First-principles data

1. Zr4C3N (R-3m): r2SCAN volume 13 A^3/atom
2. MoFe9Sb3 (Ama2): r2SCAN volume 16 A^3/atom
3. SnCdS2 (P3m1): r2SCAN volume 26 A^3/atom
4. CdCuAs (I4_1md): MACE-MPA-0 (machine-learned potential) volume 20 A^3/atom
5. BiGaAsO6 (P-31c): r2SCAN volume 11 A^3/atom
6. V6Mo5Rh (Immm): r2SCAN volume 14 A^3/atom
7. In4BP5 (R3m): GFN1-xTB (tight binding) volume 24 A^3/atom
8. Bi2Pt2O7 (Fd-3m): r2SCAN volume 13 A^3/atom; vs observed: volume 12.68 Å³/atom (diffraction)
9. La6ScAg5 (Cmmm): r2SCAN volume 28 A^3/atom
10. Ni3IrGa2 (P2/m): r2SCAN volume 12 A^3/atom
11. AlSiS (R-3m): HSE06 volume 23 A^3/atom
12. LiGaNpCl6 (P42nm): r2SCAN+U volume 28 A^3/atom